Crystal, Symmetry, Case, Theory, Remark, Result, experiment
Sn2OF2, C2/m, "(100) surface, ending in Sn over 2 F, from the bulk band edges", r2SCAN+rVV10, -, surface electron affinity 2.43 eV, -
HfSnS₄, P3̄m1, +1.5% biaxial strain in the (0001) plane, LDA (VWN), -, calculated band gap 0.84 eV, -
AlHf₄N₄, I4/m, at 4 GPa, GGA-PBEsol, -, min. optical phonon freq. at Γ (imag. as negative) 132.7 1/cm, -
Li₃RhO₃, R3̄, -, r²SCAN, -, electron effective mass m_n* (density of states) 13 mₑ; N_c at 300 K 1.2e+21 cm⁻³; energy offset of the second conduction band from the first 0.03 eV; effective mass (holes) 4.4 mₑ; m_h* (DOS) 12 mₑ; valence band effective density of states N_v at 300 K 9.8e+20 cm⁻³, -
Ba3GaSn2O9, P-3m1, -, r²SCAN, -, C11 259 GPa; C12 97.9 GPa; C13 95.8 GPa; C33 266 GPa; C44 76.5 GPa; C14 4.8 GPa, -
BiSnSe2Br, Pnma, -, HSE, -, calculated minimum direct band gap 1.43 eV; calculated E_gap with SO coupling 0.85 eV, -
Cs₂SrCdCl₆, Fm3̄m, "neutral Cs vacancy, 30-atom cell", GGA-PBEsol, -, calculated largest gap near E_F 4.211 eV; calculated E_gap (HOMO-LUMO) 0.000 eV, -
BaSnF6, Fm-3m, "+1.6% biaxial strain in the (111) plane, other dimensions held", HSE, -, calculated band gap 8.00 eV, -
Sn₃TeS₂, Immm, -, HSE, -, calculated band gap 0.00 eV, -
La₃CuGeSe₇, P6₃, "substitutional N on the Se site, site 6c at 0.1 0.58 0.26, in the growth that favours it most", r2SCAN+rVV10 with HSE06 band edges, -, defect formation energy with E_F halfway between the VBM and CBM 2.29 eV, -
TiTaC₂, R3̄m, -, r²SCAN, -, ρλ along the worst axis 9.96 ×10⁻¹⁶ Ω m², -
BaCa₆O(PO₄)₄ (112̄0), R3̄m, "2 Ca termination above 4 O, from the bulk band edges", HSE, -, surface electron affinity -1.02 eV, -
CeCrF5, C2/c, -, r2SCAN+U, -, E above hull 90 meV per atom; crystallographic density D_x 4.04 g/cm³, -
TlH₂F₃, C2/c, -, r²SCAN, -, F 2p PDOS per atom integrated over occupied states 5.6; normalized first moment of the occupied F 2p projected density of states about the VBM -2.98 eV, -
Ba4PuRu3O12, R-3m, -, r²SCAN, -, calculated E_gap with SO coupling 0.00 eV, -
zinc blende GaP, F4̄3m, substitutional O on the P site, r2SCAN with HSE06 band edges, -, number of unpaired electrons per defect of charge +1 0.00; number of unpaired electrons per defect of charge 0 1; number of unpaired electrons per defect of charge -1 0.00, -
face-centered cubic Au (111) deposited on orthorhombic MoP₂ (021), -, -, r2SCAN+rVV10, -, work of separation 2.10 J/m^2; shortest nearest-neighbour distance across the interface 2.31 Å; V_CPD 0.497 eV, -
Hg₂ZnTe₃, Cc, -, "the study of doping limits (r2SCAN+rVV10, against HSE06's band edges)", -, depth of the n-type pinning level below the bottom of the conduction band -0.20 eV; p-type pinning energy relative to the VBM -0.47 eV, -
W₃MoTe₂Se₆, P6̄m2, at 600 K, r2SCAN+rVV10, -, median free path of the heat carriers 58 nm; median group velocity v_g of the heat carriers 2.5 km/s; median τ of heat-carrying phonons 22 ps, -
alpha-SnO, P4/nmm, Na on Sn's site next to a vacancy of Sn, HSE, -, E_b (> 0 is attractive) for Fermi energy at the valence band edge -0.17 eV; E_b (> 0 is attractive) for Fermi energy at mid-gap -0.17 eV; E_b (> 0 is attractive) for Fermi energy at the conduction band edge -0.17 eV; E_b (> 0 is attractive) for neutral pair from neutral constituents -0.17 eV, -
Td-TaIrTe₄ (001) deposited on hexagonal GdInO₃ (112̄0), -, -, r2SCAN+rVV10, this method failed a lab check: work of separation, work of separation 0.556 J/m^2, -
Fe2TaTe3, P21/m, -, r2SCAN+rVV10, -, average phonon frequency of the Fe atoms 194 1/cm; average phonon frequency of the Ta atoms 114 1/cm; average phonon frequency of the Te atoms 119 1/cm, -
KGaGeSe₃, Cmcm, -, r2SCAN+rVV10, -, formation energy per atom -0.75 eV/atom, -
CaPr2Sc2O7, I4/mmm, -, GGA-PBEsol, -, density of states N(E) averaged over approximately E_F ± 0.4 eV 0.938 states/eV per atom; degree of spin polarisation around E_F 99.92 %; highest spin magnetic moment among all atomic sites 1.886 μB, -
cubic CdS (111)A/orthorhombic Ag₂BaSnS₄ (100) heterojunction, -, -, r2SCAN+rVV10 with HSE06 band edges, -, valence band offset E_v(CdS) − E_v(Ag₂BaSnS₄) -1.42 eV; conduction band offset E_c(CdS) − E_c(Ag₂BaSnS₄) -0.629 eV, -
LaZnPO, R-3m, -, GGA-PBEsol, -, min. optical phonon freq. at Γ (imag. as negative) 70.03 1/cm, -
RbAgZrSeS₂, P2₁/m, -, r2SCAN+rVV10 shifted to the HSE06 gap, -, n_∞ 2.57; electronic contribution to the dielectric constant 6.59; refractive index at a wavelength of 589 nm 2.93; static electronic birefringence 0.305; double refraction for 589 nm light 0.500; direct absorption edge (α = 1 μm⁻¹) 2.05 eV, -
baddeleyite-type HfO₂, -, -, r²SCAN, -, G 103 GPa; Young's modulus E 265 GPa; Poisson ratio (ν) 0.29; crystallographic density D_x 10.1 g/cm³; modulus of hydrostatic compression 196 GPa; universal anisotropy index A^U 0.58, "shear modulus = 109.2 GPa (powder, sonic resonance at room temperature), Young's modulus = 240 GPa (monoclinic, 298 K), density = 10050 kg/m³ (monoclinic), bulk modulus = 195 GPa (X-ray diffraction under pressure); HfO2 (phase not stated): Poisson's ratio = 0.2"
CaMgNi₄, F4̄3m, -, r²SCAN, -, ratio of the two largest principal plasma energies (smaller/larger) 1; solar-weighted absorptance of a planar surface 35 %; visible light transmission (VLT) at 200 nm film thickness 0.00 %; LSPR quality factor −ε′/ε″ (λ = 555 nm) 0.61; reflectance R at λ = 555 nm 62 %; reflectivity difference ΔR between polarisations at λ = 555 nm 0 points, -
Cs₂PbCl₆, Fm3̄m, -, r2SCAN+rVV10, -, Cs 5p PDOS per atom integrated over occupied states 6.0; normalized first moment of the occupied Cs 5p projected density of states about the VBM -5.59 eV; Pb 6s PDOS per atom integrated over occupied states 1.3; normalized first moment of the occupied Pb 6s projected density of states about the VBM -7.51 eV; Pb 6p PDOS per atom integrated over occupied states 1.7; Cl 3p PDOS per atom integrated over occupied states 5.5, -
CuP₄S₃I, Cmce, -, r2SCAN+rVV10, -, magnitude of C_Q(I) 365 MHz; highest I NQR frequency 97.3 MHz, -
YCoSn (001), Pnma, Y termination above Sn, r²SCAN, -, sphere-integrated magnetic moment of the topmost cobalt atoms 1.63 μB, -